DFT results

Formula & Symmetry & Case & Functional & Result & observed \\
\hline
rhombohedral Li$_{2}$Cu$_{2}$H & R-3m & - & DFT (PBEsol) & density 4.73 g/cm³; states at Fermi level 0.19 per eV per atom & - \\
SnCu2Sb & P-6m2 & - & DFT (PBEsol) & lowest optical phonon at the zone centre (negative if imaginary) 102.7 cm⁻¹; resistivity from phonons at 300 K (in the basal plane) 8.040 μΩ cm; resistivity from phonons at 300 K (along c) 11.17 μΩ cm; electron-phonon coupling constant λ 0.396; electrons' mean free path at 300 K 11.82 nm & - \\
monoclinic KBF$_{4}$ & Cc & - & DFT (PBE) & magnetic moment 0.00 μB/atom & - \\
cubic HfPtSi & F-43m & (111) in-plane biaxial strain of +0.75% & DFT (PBEsol) & volume 18.6 Å³/atom & unstrained HfPtSi (Pnma): volume = 15.91 Å³/atom (diffraction) \\
orthorhombic ordered Sn$_{0.75}$Si$_{0.25}$O$_{2}$ & Immm & - & DFT (PBEsol) & hole mass (harmonic mean over directions) 1.377 m_e; shear modulus (Hill average) 90.19 GPa; Young's modulus (Hill average) 235.9 GPa; highest zone-centre vibration of the computed cell 797.2 cm⁻¹; energy of mixing from SnO2 and SiO2 in the P42/mnm structure 85.95 meV/atom; Poisson's ratio (Hill average) 0.308 & - \\
Na2AgBi & Cmme & - & r2SCAN+rVV10 & density 5.45 g/cm³; cohesive energy 2.27 eV/atom & - \\
Cd3SSeTe & P3m1 & (11-20) slab, 8.8 Å film & HSE06 hybrid DFT & theoretical band gap 2.16 eV & - \\
monoclinic RbAlSbCl$_{7}$ & Cc & - & DFT (PBE) & magnetic moment 0.00 μB/atom & - \\
triclinic Be$_{6}$Nb$_{2}$VN$_{9}$ & P1 & - & r2SCAN meta-GGA & density 4.06 g/cm³; cohesive energy 5.71 eV/atom & - \\
orthorhombic MnVO$_{4}$ & Imma & - & r2SCAN+U & largest atomic moment 3.30 μB; magnetisation 0.00 T; lead of parallel spins over the best other order -4.3 meV per magnetic atom & - \\
cubic K$_{2}$Pb$_{2}$O$_{3}$ & I2$_{1}$3 & - & DD-r2SCANH with spin-orbit coupling & excess of the least direct gap over the band gap by DD-r2SCANH 0.02 eV & - \\
monoclinic CsBiSe$_{2}$ & P2$_{1}$/c & - & r2SCAN+rVV10 & formation energy -0.88 eV/atom & - \\
rhombohedral ScGaAl$_{2}$O$_{6}$ & R3 & Ge-on-Ga substitution (Ge$_\text{Ga}$), 1 out of 4 & DFT (PBE) & net spin moment of the cell 0.999 μB; largest spin moment on one atom 0.329 μB & - \\
stishovite (SiO$_{2}$) & - & pressure: 8 GPa & DFT-LDA & electron effective mass 0.49 m_e & SiO2 (amorphous): electron mass = 0.5 m_e (film, tunnelling effective mass, thermally grown thin oxide, Fowler-Nordheim tunnelling) \\
NbMoS4 & Cm & sheet, 3 layers & PBE+D3(BJ) & cleavage energy 0.62 J/m2 & - \\
monoclinic MnFeF$_{8}$ & C2/m & - & r2SCAN+U & density 3.62 g/cm³; energy above competing phases 28 meV/atom & - \\
orthorhombic RhSBr & Pmmn & - & optB86b-vdW & density 5.43 g/cm³; energy above competing phases 29 meV/atom & - \\
Cs2BiSbO4 & C2 & - & r2SCAN+rVV10 & formation energy -1.59 eV/atom & - \\
cubic NiHg & Pm-3m & compare: mixture & PBE against the same mixture & energy in PBE above the mixture of its competing phases 206 meV per atom & - \\
orthorhombic TlOBr & Pmmn & - & r2SCAN+rVV10 & density 7.27 g/cm³; energy above competing phases -5 meV/atom; cohesive energy 2.96 eV/atom & - \\
trigonal Cs$_{2}$Fe$_{5}$O$_{8}$ & P3m1 & - & r2SCAN+rVV10 & formation energy -1.64 eV/atom & - \\
Au12Se2S5 & P2 & - & HSE06 hybrid DFT & theoretical least direct gap 2.35 eV & - \\
tetragonal Lu$_{4}$HfTl$_{3}$ & I4/mcm & - & r2SCAN meta-GGA & theoretical band gap 0.00 eV & - \\
tetragonal CaIr$_{2}$BeSi & I4mm & - & DFT (PBEsol) & magnetic moment 0.00 μB/atom & - \\
CaHo3Ni4B16 & I4mm & - & DFT (PBEsol) & shear modulus 141 GPa; Young's modulus 340 GPa & - \\
cubic MoSi & Pm-3m & - & r2SCAN meta-GGA & formation energy -0.04 eV/atom & - \\
B1 ZrN & - & - & DFT (PBEsol) & bulk modulus 270 GPa & bulk modulus = 248 GPa \\
Tc5CoRuGe & Pmm2, No. 25 & - & a learned potential, which relaxed it where DFT didn't & volume, as a learned potential alone relaxes it 13.54 Å³ per atom; formation energy, as a learned potential alone relaxes it -0.028 eV per atom; energy above rivals, as a learned potential alone relaxes it 67 meV per atom & - \\
trigonal MgLi$_{2}$O$_{2}$ & P-3m1 & - & PBE+D4 & lowest optical phonon at the zone centre (negative if imaginary) 298.3 cm⁻¹; mean electronic relative permittivity 3.018; long-wavelength refractive index (mean over directions) 1.737; birefringence (extraordinary less ordinary index) 0.013 & - \\
hexagonal Mn$_{3}$Co$_{2}$Si$_{3}$ & P6$_{3}$/mcm & - & r2SCAN+rVV10 & largest atomic moment 3.15 μB; magnetisation 1.27 T; size of the spin polarisation at Fermi level 13 %; lead of parallel spins over the best other order 47 meV per magnetic atom & - \\
orthorhombic PbS & Cmcm & - & r2SCAN meta-GGA & formation energy -0.64 eV/atom & PbS (Fm-3m): formation enthalpy = -100.4 kJ/mol, or -0.5203 eV/atom (298 K) \\
tetragonal Ga$_{2}$AlP$_{3}$ & I-4m2 & - & MS2 & theoretical smallest direct gap 2.195 eV & - \\